Simulation summary

Formula	Symmetry	System	Theory	Result	observed
Be3Al4O9	Cm	-	PBE	magnetization M 0.0 μB per atom	-
hexagonal thallium erbium indium oxide TlEr₂In₃O₉	#185	temperature: 300	Boltzmann equation in PET-OMat, on a structure that the potential relaxed and DFT didn't	coherence (tunnelling) conductivity normalised to total κL at 300 K (BTE, MLIP force constants) 15 %; τ_4ph⁻¹/τ_tot⁻¹ for heat-carrying phonons at T = 300 K (machine-learned potential, Boltzmann equation) 11 %; Λ50 at 300 K (phonon BTE, MLIP) 15.3 nm	-
ordered MoSe₀.₅S₁.₅	-	freestanding sheet, biaxial strain ε∥ = +1.6%	GFN1-xTB (tight binding)	softest optical mode frequency at q = 0 (negative if unstable) 103.0 1/cm	-
tetragonal lithium zinc thiophosphate	#82	-	DD-RSH-CAM with spin-orbit coupling	calculated Eg 4.6 eV	optical gap = 3.38 eV (at an unstated temperature)
cadmium telluride	-	-	LDA	calculated Eg^dir 0.681 eV	band gap = 1.5 eV (bulk)
ThRu2	P63/mmc	-	PBEsol	crystal density 13.30 g/cm^3; DOS at the Fermi level 1.35 per eV per atom	-
triclinic LiNiFeV₂O₈	#1	-	r2SCAN+U	crystal density 4.00 g/cm^3; ΔE vs. competing phases 15 meV atom⁻¹	-
BaPo	Fm-3m	-	r2SCAN+rVV10	crystal density 6.30 g/cm^3; ΔE vs. competing phases -278 meV atom⁻¹; atomisation energy per atom 4.20 eV/atom	density = 6.3 g/cm³ (halite type)